{"formula": "Mg2Ir6B", "sg": "Fm-3m", "xc": "r2SCAN, with independent particles", "film extinction coefficient at 365 nm": 2.67, "film refractive index at 365 nm": 2.23}
{"formula": "Hf2FePdCu2Al2", "sg": "P-4m2", "xc": "r²SCAN", "bulk modulus K [GPa]": 151}
{"formula": "SnS2", "sg": "R-3m", "case": "[1-100] axis strained uniaxially by +1.5%", "xc": "optB88-vdW", "calculated E_g (direct) [eV]": 1.597, "lab value": "unstrained SnS2 (CdI2 type (C6), P-3m1): smallest direct gap = 2.88 eV (direct transition, optical absorption)"}
{"formula": "LaPd2Bi", "sg": "Pmmn", "xc": "HSE06", "calculated bandgap [eV]": 0.00}
{"formula": "Nb2FePdSn2", "sg": "I-42d", "case": "holes", "xc": "HSE06 + spin-orbit coupling", "maximum PF/τ at 300 K [×10¹⁰ W/(m K² s)]": 16, "maximum PF/τ at 600 K [×10¹⁰ W/(m K² s)]": 38, "maximum PF/τ at 900 K [×10¹⁰ W/(m K² s)]": 60}
{"formula": "Ta2PdGa3", "sg": "P6_3/mmc", "xc": "r²SCAN", "reflectivity (450 nm) [%]": 51, "reflectivity (550 nm) [%]": 49, "reflectivity (633 nm) [%]": 49, "reflectivity (650 nm) [%]": 49}
{"formula": "moganite (SiO2)", "sg": "C2/c", "case": "C_O center, 8f (0.21, 0.43, 0.69), growth conditions giving the lowest defect formation energy", "xc": "r2SCAN with HSE06 band edges", "remark": "further charges may be stable", "defect formation energy ΔH_D,q (q = +1, E_F = E_V) [eV]": 2.56, "defect formation energy ΔH_D,q (q = 0, E_F = E_V) [eV]": 4.01, "defect formation energy ΔH_D,q (q = -1, E_F = E_V) [eV]": 9.04}
{"formula": "non-crystalline Al0.67La0.33O0.78N0.48", "xc": "r2SCAN+rVV10", "remark": "a learned potential made the glass", "electronic dielectric constant": 4.11, "static dielectric constant κ": 16.5}
{"formula": "SrGe3S4", "sg": "Pm", "case": "at T = 600 K", "xc": "r²SCAN", "lattice thermal conductivity along the a axis within a single 100 nm grain [W/m·K]": 0.64, "intragranular κ_lat along the b axis (grain size 100 nm) [W/m·K]": 1.5, "single-grain lattice thermal conductivity κ_l (c axis, 100 nm grain) [W/m·K]": 0.63}
{"formula": "Ba2AuGe3", "sg": "Fmmm", "xc": "r²SCAN", "single-crystal elastic constant C11 [GPa]": 115, "single-crystal elastic constant C12 [GPa]": 23.0, "single-crystal elastic constant C13 [GPa]": 34.4, "single-crystal elastic constant C22 [GPa]": 85.2, "single-crystal elastic constant C23 [GPa]": 22.5, "single-crystal elastic constant C33 [GPa]": 123}
{"formula": "Mg6ZrO8", "sg": "Fm-3m", "case": "holes", "xc": "r2SCAN + spin-orbit coupling", "Seebeck coefficient at 900 K and a carrier concentration of 1e+18 cm⁻³ [uV/K]": 875, "Seebeck coefficient at 900 K and a carrier concentration of 1e+19 cm⁻³ [uV/K]": 677, "Seebeck coefficient at 900 K and a carrier concentration of 1e+20 cm⁻³ [uV/K]": 478, "Seebeck coefficient at 900 K and a carrier concentration of 1e+21 cm⁻³ [uV/K]": 279}
{"formula": "SnS", "sg": "Cmc2_1", "case": "holes", "xc": "r2SCAN + spin-orbit coupling", "Seebeck coefficient at 300 K and a carrier concentration of 1e+18 cm⁻³ [uV/K]": 433, "Seebeck coefficient at 300 K and a carrier concentration of 1e+19 cm⁻³ [uV/K]": 240, "Seebeck coefficient at 300 K and a carrier concentration of 1e+20 cm⁻³ [uV/K]": 90, "Seebeck coefficient at 300 K and a carrier concentration of 1e+21 cm⁻³ [uV/K]": 50}
{"formula": "HoPt3", "sg": "Pm-3m", "xc": "r²SCAN", "volume [Å^3/atom]": 17.0, "lab value": "volume = 16.71 Å³/atom (diffraction)"}
{"formula": "BaMnPtO6", "sg": "P312", "case": "at T = 600 K", "xc": "r²SCAN", "median v_g of heat-carrying phonons along the κ_max direction [km s⁻¹]": 1.9, "τ_median of heat carriers along the axis of largest κ [ps]": 3.9}
{"formula": "Cd4B6O13", "sg": "I-43m", "xc": "r²SCAN", "energy above the convex hull [meV atom⁻¹]": 24, "E_coh [eV per atom]": 5.56, "mass per unit volume [g/cc]": 5.04}
{"formula": "MnIrP", "sg": "P-62m", "xc": "SevenNet-l3i5 (machine-learned potential)", "enthalpy of formation [eV per atom]": -0.40}
{"formula": "Mn15Si8O32", "sg": "P1", "xc": "r2SCAN+U", "mass per unit volume [g/cc]": 4.06, "energy above the lowest-energy combination of other phases [meV atom⁻¹]": 27}
{"formula": "Ca2BiO2(AsO4)", "sg": "Cmc2_1", "case": "Sn_Bi center", "xc": "r2SCAN with HSE06 band edges", "ZPL position for hole capture by a center of charge -1 [eV]": 2.39, "lattice relaxation energy for hole capture by the -1 charge state [eV]": 1.06, "mean energy of the phonons coupled to hole capture by a centre of charge -1 [meV]": 51, "lower bound on the electron–phonon coupling strength (Huang–Rhys S) for hole capture at defect charge -1": 20.7, "classical activation barrier to radiationless hole capture at a centre of charge -1 [eV]": 0.42, "E_em (radiative h⁺ capture, initial charge -1) [eV]": 1.33}
{"formula": "Sr3Y(BO3)3", "sg": "R-3", "xc": "r²SCAN", "remark": "without LO-TO splitting", "top zone-centre optical mode [cm^-1]": 1317}
{"formula": "HfZrPdAu", "sg": "P4mm", "xc": "r²SCAN", "mean Bader effective charge Q_B of Hf [e]": 1.08, "mean Bader effective charge Q_B of Zr [e]": 1.07, "mean Bader effective charge Q_B of Pd [e]": -0.96, "mean Bader effective charge Q_B of Au [e]": -1.06}
{"formula": "IrAsSe", "sg": "Pca2_1", "xc": "r2SCAN + spin-orbit coupling", "undoped conductivity σ divided by scattering time τ at 900 K [×10¹⁸ per Ω m s]": 0.0017}
{"formula": "β-Al0.25Ga1.75O3/β-Al0.5In0.25Ga1.25O3 heterojunction (substrate: β-Al0.5In0.25Ga1.25O3(001))", "xc": "a dielectric-dependent hybrid + spin-orbit coupling", "conduction band offset (β-Al0.5In0.25Ga1.25O3 relative to β-Al0.25Ga1.75O3) [eV]": 0.020, "calculated E_g(β-Al0.25Ga1.75O3) [eV]": 5.149, "calculated E_g(β-Al0.5In0.25Ga1.25O3) [eV]": 5.105}
{"formula": "YScSeS", "sg": "Cm", "xc": "PBEsol", "enthalpy of formation [eV per atom]": -1.94}
{"formula": "TiFe2Rh", "sg": "F-43m", "xc": "r²SCAN", "lightness (L*)": 80, "a*": 2, "CIE b*": 1, "colour coordinate C* (CIELAB)": 2}
{"formula": "InGaVF6 (0001) surface", "sg": "P312", "case": "terminated by half a plane of In, with 3 F beneath, from the bulk band edges", "xc": "r2SCAN+U", "CBM depth below vacuum [eV]": 2.12}
{"formula": "Cu (110) covered by TiB2 (10-11)", "xc": "r2SCAN+rVV10", "W_sep [J m⁻²]": 3.12, "shortest distance across the interface [Å]": 2.07, "Φ(TiB2) − Φ(Cu) [eV]": 0.126}
{"formula": "Fe3Co6Ni2Pd4", "sg": "P1", "xc": "HSEsol", "calculated bandgap [eV]": 0.00}
{"formula": "Al6C3N2", "sg": "R-3m", "case": "holes", "xc": "r2SCAN + spin-orbit coupling", "remark": "The undoped crystal's own electrons and holes change the coefficient by 10 μV/K or more up to 10²⁰ per cm³ at 300 K, up to 10²¹ at 600 K and up to 10²¹ at 900 K, and the second set's often at heavier doping and lower temperature too. Those values, of which some even have their sign reversed, hang on the gap, and on giving electrons and holes the same relaxation time. r2SCAN can close a real gap. HSE06 gives these bands a gap of 0.40 eV", "Seebeck coefficient at 300 K and a carrier concentration of 1e+18 cm⁻³ [uV/K]": -91, "Seebeck coefficient at 300 K and a carrier concentration of 1e+19 cm⁻³ [uV/K]": -87, "Seebeck coefficient at 300 K and a carrier concentration of 1e+20 cm⁻³ [uV/K]": -37, "Seebeck coefficient at 300 K and a carrier concentration of 1e+21 cm⁻³ [uV/K]": 59}
{"formula": "AgBiF4", "sg": "I4_1/amd", "case": "biaxially strained by +2.4% in the (001) plane", "xc": "r²SCAN", "calculated bandgap [eV]": 3.51}
{"formula": "Y2Mg3Ga4", "sg": "Cmce", "xc": "r²SCAN", "lightness (L*)": 83, "a*": -1, "CIE b*": 1, "colour coordinate C* (CIELAB)": 1}
{"formula": "W3Te2Se4", "sg": "P-6m2", "xc": "r2SCAN and r2SCAN+rVV10", "remark": "signs depend on the cell's orientation", "lattice contribution to the linear electro-optic coefficient r22 [pm/V]": -0.03}
{"formula": "LiAlI4", "sg": "I-4", "xc": "r2SCAN+rVV10", "energy above the convex hull [meV atom⁻¹]": 6, "E_coh [eV per atom]": 2.84, "mass per unit volume [g/cc]": 3.91, "ΔE_f with SOC [eV per atom]": -0.958}